{"compound": "orthorhombic gadolinium chromite", "system": "absolute temperature 300 K", "method": "r2SCAN+U", "κL [W/(m K)]": 9.4, "κ_lat without phonon-isotope scattering [W/(m K)]": 9.5, "polycrystalline lattice thermal conductivity (100 nm grain size) [W/(m K)]": 5.0, "lattice component of thermal diffusivity [mm²/s]": 3.3, "CV per unit volume [MJ/(m³ K)]": 2.85, "heat-capacity-weighted anharmonic phonon linewidth as a percentage of frequency": 1.4}
{"compound": "CdZnSe2", "space_group": "Pmn21", "method": "HSE06+SOC", "thermoelectric power of the undoped crystal parallel to the a axis at 900 K [μV/K]": -596, "Seebeck coefficient Sb of the undoped material at 900 K [μV/K]": -843, "thermoelectric power of the undoped crystal parallel to the c axis at 900 K [μV/K]": -842}
{"compound": "hexagonal In2CaP2", "space_group": "P63/mmc", "method": "r2SCAN", "m* of holes parallel to the (001) plane [m₀]": 0.78, "hole mass parallel to the c-axis [m₀]": 0.091}
{"compound": "zinc-blende GaAs", "space_group": "F-43m", "system": "F on As's site, in the growth that favours it most", "method": "r2SCAN with HSE06 band edges", "formation energy in the -4 charge state with the Fermi level at the valence band maximum [eV]": 8.29}
{"compound": "Cu3AsS4", "space_group": "I-42m", "system": "+2.4% biaxial strain in the (100) plane", "experiment": "unstrained Cu3AsS4 (I-42m): band gap 1.2 eV", "method": "r2SCAN", "computed E_gap [eV]": 0.00}
{"compound": "Y2TiRh4Ge3", "space_group": "P-4m2", "method": "r2SCAN", "ε″ (interband, 0.5 eV)": 52, "ε″ (interband, 0.75 eV)": 30, "ε″ (interband, 1 eV)": 32, "ε″ (interband, 1.25 eV)": 26, "ε″ (interband, 1.5 eV)": 19, "ε″ (interband, 2 eV)": 19}
{"compound": "CsPbCo2Cl8", "space_group": "R-3", "method": "r2SCAN+U+rVV10", "net spin moment [μB/atom]": 0.56}
{"compound": "YGa3N4", "space_group": "Pmn21", "method": "r2SCAN", "mass per unit volume [g cm⁻³]": 5.78, "E_hull (compound itself excluded from the hull) [meV/atom]": 140, "cohesive energy of the solid [eV per atom]": 4.81}
{"compound": "orthorhombic ZnCuKF6", "space_group": "Imma", "method": "r2SCAN", "me* along b [m₀]": 1.7, "conduction-band effective mass along c [m₀]": 6.1, "effective mass of electrons along the crystallographic a axis [m₀]": 7.8}
{"compound": "rhombohedral bismuth", "method": "r2SCAN+rVV10", "vibrational free energy at 50 K [meV/atom]": 10, "vibrational free energy at 100 K [meV/atom]": -1, "vibrational free energy at 200 K [meV/atom]": -40, "vibrational free energy at 298 K [meV/atom]": -90, "vibrational free energy at 600 K [meV/atom]": -291, "vibrational free energy at 1000 K [meV/atom]": -618}
{"compound": "hexagonal NbNaS2", "space_group": "P63/mmc", "system": "absolute temperature 600 K", "method": "r2SCAN", "κL [W/(m K)]": 6.4, "κ_lat without phonon-isotope scattering [W/(m K)]": 6.4, "polycrystalline lattice thermal conductivity (100 nm grain size) [W/(m K)]": 4.9, "lattice component of thermal diffusivity [mm²/s]": 2.9, "CV per unit volume [MJ/(m³ K)]": 2.24, "heat-capacity-weighted anharmonic phonon linewidth as a percentage of frequency": 1.9}
{"compound": "orthorhombic CuSbS2(001)/orthorhombic TlI(111)", "method": "r2SCAN+rVV10 with HSE06 band edges", "hole barrier from the film into the substrate [eV]": -0.164, "electron barrier from the substrate into the film [eV]": -0.774}
{"compound": "melt-quenched amorphous Ge28Si24As8Se40", "method": "r2SCAN+rVV10", "remark": "a learned potential made the glass", "high-frequency dielectric constant": 10.6, "static dielectric constant": 14.8}
{"compound": "cubic Hg3MgTe4", "space_group": "P-43m", "method": "r2SCAN+rVV10", "computed lowest direct energy gap with spin–orbit effects [eV]": 0.13}
{"compound": "triclinic C18H13BrS", "space_group": "P-1", "method": "HSE06", "computed minimum direct energy gap [eV]": 3.48, "computed electronic band gap Eg with SOC included [eV]": 3.40}
{"compound": "monoclinic PuLaCs2S4", "space_group": "P2/m", "method": "r2SCAN+rVV10", "effective hole mass parallel to b [m₀]": 2.2, "hole mass 2° off the a-axis [m₀]": 6.3, "hole effective mass at 2° from the normal to the ab plane [m₀]": 20}
{"compound": "Ni5Zn", "space_group": "C2/m", "method": "r2SCAN", "g(EF) [per eV per atom]": 0.95}
{"compound": "monoclinic TlAgBr2Cl2", "space_group": "Cm", "method": "PET-OMat-S+D3(BJ) (machine-learned potential)", "bulk modulus B [GPa]": 19}
{"compound": "Hf2SeS2", "space_group": "P3m1", "method": "vdW-DF-cx", "heat of formation [eV per atom]": -1.46}
{"compound": "rhombohedral TlCsBr2", "space_group": "R-3m", "method": "r2SCAN", "computed widest band gap in the vicinity of the Fermi level [eV]": 3.628, "computed ε(lowest unoccupied) − ε(highest occupied) [eV]": 3.628}
{"compound": "hexagonal boron trichloride", "space_group": "P63/m", "method": "r2SCAN+rVV10", "stiffness coefficient c11 [GPa]": 18.5, "stiffness coefficient c12 [GPa]": 3.1, "stiffness coefficient c13 [GPa]": 4.1, "stiffness coefficient c33 [GPa]": 14.0, "stiffness coefficient c44 [GPa]": 3.3}
{"compound": "monoclinic Cu5Sr2F14", "space_group": "C2/c", "method": "r2SCAN", "band gap pressure coefficient [meV/GPa]": 4.5, "computed change in band gap per unit volumetric strain [eV]": -0.30, "computed change in the smallest direct energy gap per unit volumetric strain [eV]": -0.14, "volume dependence of the magnetic moment, ∂ln m/∂ln V": 0.01, "B [GPa]": 65.8}
{"compound": "C-type terbium(III) oxide", "experiment": "refractive index 1.94 (ceramic), electronic permittivity 4.5 (cubic C-type)", "method": "r2SCAN shifted to the HSE06 gap", "remark": "4f levels left out", "zero-frequency electronic refractive index": 1.91, "optical permittivity ε_opt": 3.65, "refractive index n (λ = 589 nm)": 1.94, "Abbe number": 43, "absorption threshold for vertical transitions at α = 1 μm⁻¹ [eV]": 5.48, "computed absorption onset relative to the band gap [eV]": 0.05}
{"compound": "Cu3Se2F2", "space_group": "P21/c", "method": "r2SCAN", "largest local spin moment inside an integration sphere [μB]": 0.46, "min E(other magnetic orders) − min E(altermagnetic orders) [meV per magnetic atom]": -14}